r2SCAN gives Ag$_4$O$_5$Te (C2/c, monoclinic) a theoretical smallest direct gap of 0.24 eV and a theoretical energy gap including spin-orbit interaction of 0.24 eV.
HSE06 predicts that O$_6$Pr$_3$Tl (Cmc2$_1$, orthorhombic) (remark: 4f levels left out) has a theoretical smallest direct gap of 3.18 eV and a theoretical energy gap including spin-orbit interaction of 3.03 eV.
HSE06 predicts that Cr$_2$O$_8$PdSr (P$\bar{3}$, trigonal) has a theoretical smallest direct gap of 2.88 eV.
In experiments on SiO2 (P42/mnm), the optical gap is 8.75 eV (single crystal, 290 K, optical absorption threshold). HSE06 gives stishovite (SiO2) (P42/mnm) a theoretical smallest direct gap of 7.66 eV and a theoretical energy gap including spin-orbit interaction of 7.66 eV.
HSE06 predicts that Ag$_2$K$_3$O$_4$ (Cmcm, orthorhombic) has a theoretical smallest direct gap of 2.10 eV.
r2SCAN+rVV10 gives AgBr$_4$Na (P2$_1$/c, monoclinic) a theoretical smallest direct gap of 0.55 eV.
HSE06 predicts that CsK(ClO4)2 (P21/m) has a theoretical smallest direct gap of 7.72 eV.
HSE06 predicts that Bi$_2$CaMgSr (Cmc2$_1$, orthorhombic) has a theoretical smallest direct gap of 0.87 eV, a theoretical energy gap including spin-orbit interaction of 0.15 eV and a theoretical smallest direct gap including spin–orbit coupling (SOC) of 0.41 eV.
HSE06 predicts that LaHP$_2$O$_7$·3H$_2$O (Aea2, orthorhombic) has a theoretical smallest direct gap of 7.15 eV and a theoretical energy gap including spin-orbit interaction of 7.13 eV.
r2SCAN+rVV10 predicts that Bi$_2$CaSrZn (Cmc2$_1$, orthorhombic) has a theoretical smallest direct gap of 0.37 eV and a theoretical energy gap including spin-orbit interaction of 0.00 eV.
HSEsol gives Cl$_6$Cu$_2$Ga$_2$Hg$_3$S$_2$ (C2/c, monoclinic) a theoretical smallest direct gap of 2.53 eV, a theoretical energy gap including spin-orbit interaction of 2.58 eV, a density of 4.61 g/cm³ and a signed distance to the hull of all other phases (positive above) of 34 meV/atom.
r2SCAN+U gives IrO$_9$V$_3$ (C2/c, monoclinic) a theoretical smallest direct gap of 0.86 eV.
HSE06 predicts that Cs2SrV3F12 (C2/m) has a theoretical smallest direct gap of 1.03 eV.
HSE06 gives U$_2$Cm$_3$O$_{10}$ (Cm, monoclinic) a theoretical smallest direct gap of 2.32 eV.
HSE06 predicts that La$_2$MgO$_6$Ru (R$\bar{3}$, rhombohedral) has a theoretical smallest direct gap of 2.09 eV.
r2SCANh gives GeO$_4$Sn (P$\bar{4}$2$_1$m, tetragonal) a theoretical smallest direct gap of 2.93 eV, a density of 6.71 g/cm³ and a signed distance to the hull of all other phases (positive above) of 42 meV/atom.